First-principles data

[r²SCAN+rVV10] BaLa2F8 [C2/m, monoclinic]: energy of formation = -4.43 eV/atom
[PBEsol] Fe3Co2Pt2Ni5 [Pmm2, orthorhombic], point defect Vac_Ni (q = 0) (site 2 of 5), 48-atom cell: density of states within about 0.4 eV of the Fermi level = 0.866 states/eV per atom, spin polarisation near the Fermi level = -42.21 %, net spin moment of the cell = 61.73 μB, largest spin moment on one atom = 2.976 μB
[r2SCAN] InTiWN2 [Cmcm, orthorhombic]: density = 9.02 g/cm³, cohesive energy = 5.84 eV/atom, states at Fermi level = 0.36 per eV per atom
[PBEsol] Ni8P [I4/mmm, tetragonal]: lowest optical phonon at the zone centre (negative if imaginary) = 149.9 cm⁻¹
[r²SCAN+rVV10] C12H11NO3 [P-1]: mean Bader charge (C) = 0.29 e, mean Bader charge (H) = 0.13 e, mean Bader charge (O) = -1.22 e, mean Bader charge (N) = -1.30 e
[r²SCAN+rVV10 with HSE06 band edges] NaP15 [P-1, triclinic], point defect O_P, site 2i at 0.11 0.91 0.35: unpaired electrons (charge +1) = 0.00, unpaired electrons (charge 0) = 1, unpaired electrons (charge -1) = 0.00
[r2SCAN] CdGa4P4S [R3m, rhombohedral]: powder d = 34.7 pm/V, largest d with pump and harmonic polarised alike = 51.7 pm/V, Miller ratio = 0.078 pm/V
[PET-MAD-S 1.6 (machine-learned potential)] Zr3ZnAl2 [P4/mmm]: lowest optical phonon at the zone centre (negative if imaginary) = 102.8 cm⁻¹
[r2SCAN] LiAg4F7 [P1, triclinic]: energy of formation = -1.57 eV/atom
[Boltzmann equation in the hybrid HSE06] SrGa4O7 [C2/c, monoclinic], temperature: 300: mean lattice thermal conductivity at 300 K by the Boltzmann equation in HSE06 = 5.39 W/(m K), lattice thermal conductivity in its worst direction at 300 K by the Boltzmann equation in HSE06 = 4.38 W/(m K), ratio of the best direction's lattice thermal conductivity to the worst's at 300 K by the Boltzmann equation in HSE06 = 1.59, mean width of the phonons, as a share of their frequency, at 300 K by the Boltzmann equation in HSE06 = 1.53 %, share of the lattice thermal conductivity that is tunnelling between modes at 300 K by the Boltzmann equation in HSE06 = 7.70 %
[r²SCAN+rVV10 with HSE06 band edges] CsCdAsSe3 [P21/c, monoclinic], point defect Er_Cd: emission width at 300 K (hole capture at charge -1) = 0.40 eV
[r²SCAN+rVV10] Ti3Sn5S12 [Pm, monoclinic], (001) slab, outermost layer S, subsurface Sn and S, from the bulk band edges: surface electron affinity = 4.69 eV
[r²SCAN+rVV10] As2S5 [C2/c, monoclinic]: rms displacement along one axis at 298 K (As) = 0.160 Å, rms displacement along one axis at 298 K (S) = 0.178 Å
[r²SCAN+rVV10 with HSE06 band edges] tetragonal scandium vanadate (110)/wurtz-stannite Cu2CdSiS4 (110) stack: valence offset (film less substrate) = -3.05 eV, conduction offset (film less substrate) = -1.26 eV
[r²SCAN with HSE06 band edges] crystalline Cr3Ir/a-Al2O3 interface, with 2 O/nm² at the interface (remark: a learned potential made the glass; doubtful): hole barrier = 3.736 eV
[r2SCAN] ε-Bi2O3 [Pccn, orthorhombic]: volume = 18.2 Å³/atom; vs expt.: volume = 17.62 Å³/atom (293 K, diffraction)
[r2SCAN] PdPt3Se8 [R-3, rhombohedral]: lattice constant a = 8.782 Å, lattice constant c = 10.67 Å, density = 9.255 g/cm³, mean distance to the nearest neighbour = 2.550 Å, mean distance from Se to its 4 nearest neighbours = 2.615 Å
[r²SCAN + spin-orbit coupling] SrAg(HF2)F4 [P-1, triclinic]: valence spin splitting = 0.00 meV, valence spin splitting coefficient α = 0.00 eV Å, conduction spin splitting = 0.00 meV, conduction spin splitting coefficient α = 0.00 eV Å
[r2SCAN] LaCoAl5 [P4/mmm, tetragonal]: bulk modulus = 88 GPa
[PBEsol] BaMn2Sb2 [I4/mmm, tetragonal], +3% uniaxial strain along [100], other dimensions held (remark: not the ground state): net moment = 1.45 μB/atom
[HSE06] NH4AlF4 [P42/mbc, tetragonal], (001) slab, outermost layer half a plane of H, subsurface half a plane of N, half a plane of H and F, from the bulk band edges: surface electron affinity = -1.98 eV
[r2SCAN] Ti7Ga2 [P-3m1, trigonal]: mean interband ε2 from 800 to 2500 nm = 38
[rev-vdW-DF2] ordered Ga0.5Al0.25In0.25Se0.5S0.5 [P3m1, trigonal], 2 + 2 superlattice: volume = 24.5 Å³/atom
[r²SCAN+rVV10 shifted to the HSE06 gap] CsNaNbBr6 [P-31c, trigonal]: theoretical onset above band gap = 0.15 eV, onset of direct absorption at 10 per μm = 3.63 eV, direct absorption at 589 nm = 0.00 per μm, efficiency of an ideal solar cell 0.5 μm thick by direct absorption = 8.9 %